Computed values

With r2SCAN+rVV10, we obtain for Cs3CeSc2Te6 in C2/m a computed bandgap energy of 0.8 eV.
Calculations on lead oxide (PbO2) in I4/m with DFT-HSE06 yield a computed bandgap energy of 1.4 eV. In experiments on PbO2 (β, P42/mnm), the optical gap is 1.7 eV.
With SG4, we obtain for Ta3W2V intermetallic in P4/mmm a computed bandgap energy of 0.0 eV.
With DFT-r2SCAN, we obtain for KGaSSe in C2/m a computed bandgap energy of 1.7 eV.
With DFT-HSE06, we obtain for Ba2N2Br in C2/c a computed bandgap energy of 0.0 eV.
With DFT-PBEsol, we obtain for Li2HgSiS3Se in Cm a computed bandgap energy of 1.6 eV.
With DFT-PBEsol, we obtain for Y6In2CN in P4/mmm a computed bandgap energy of 0.0 eV.
With optB86b-vdW, we obtain for In4PSb3 in R3m (-4.5% biaxial strain in the (0001) plane, other dimensions held) a computed bandgap energy of 0.0 eV.
With DFT-HSE06, we obtain for Na2AgNpSe4 in P2/m a computed bandgap energy of 0.0 eV.
With HSEsol, we obtain for SnCl3 in C2/m (at 2 GPa) (remark: doubtful: the cells may differ in a second way, such as a distortion that only some of them made, so their differences needn't come from the stated change) a computed bandgap energy of 3.5 eV.
With DFT-HSE06, we obtain for strontium platinum oxide (Sr2Pt2O7) in Fd-3m a computed bandgap energy of 0.0 eV.
Calculations on CdTaSbO6 in P-31c with DFT-r2SCAN yield a computed bandgap energy of 3.2 eV.
Calculations on Cs3RbAg2PAs in Pm with DFT-HSE06 yield a computed bandgap energy of 1.6 eV.
Calculations on HfAg2Zn intermetallic in Fm-3m with SCAN yield a computed bandgap energy of 0.0 eV.
Calculations on barium iridium palladium oxide (BaIrPdO6) in P312 with DFT-HSE06 yield a computed bandgap energy of 1.5 eV.
Calculations on potassium cadmium oxide (K2CdO2) in Pbcn with DFT-HSE06 yield a computed bandgap energy of 2.7 eV.
With DFT-HSE06, we obtain for KTl3(SeO3)2 in C2/m a computed bandgap energy of 3.6 eV.
With DFT-r2SCAN, we obtain for strontium rhodium cadmium nitride (Sr2RhCdN) in P4/mmm (-2% uniaxial strain along [001]) a computed bandgap energy of 0.0 eV.
Calculations on rhombohedral Sb2Te3 in R-3m (on the r2SCAN+rVV10 structure) with G₀W₀@PBE yield a computed bandgap energy of 0.4 eV. Experimentally, it has a band gap of 0.28 eV.
With DFT (LDA), we obtain for AuCuIn2Bi4 intermetallic in P3m1 a computed bandgap energy of 0.0 eV.
With DFT-HSE06, we obtain for a (100)-oriented surface of lutetium iron germanide (LuFe4Ge2) in P42/mnm (10.5 Å film) a computed bandgap energy of 0.0 eV.
With DFT-HSE06, we obtain for Nd3Au3Bi4 intermetallic in I-43d (remark: 4f levels left out) a computed bandgap energy of 0.8 eV.
With r2SCAN+rVV10, we obtain for C3H9Cl2CuNO2 in P21/c a computed bandgap energy of 1.4 eV.
With HSEsol, we obtain for calcium bismuth bromide (Ca21Bi8Br18) in Fm-3m a computed bandgap energy of 2.0 eV.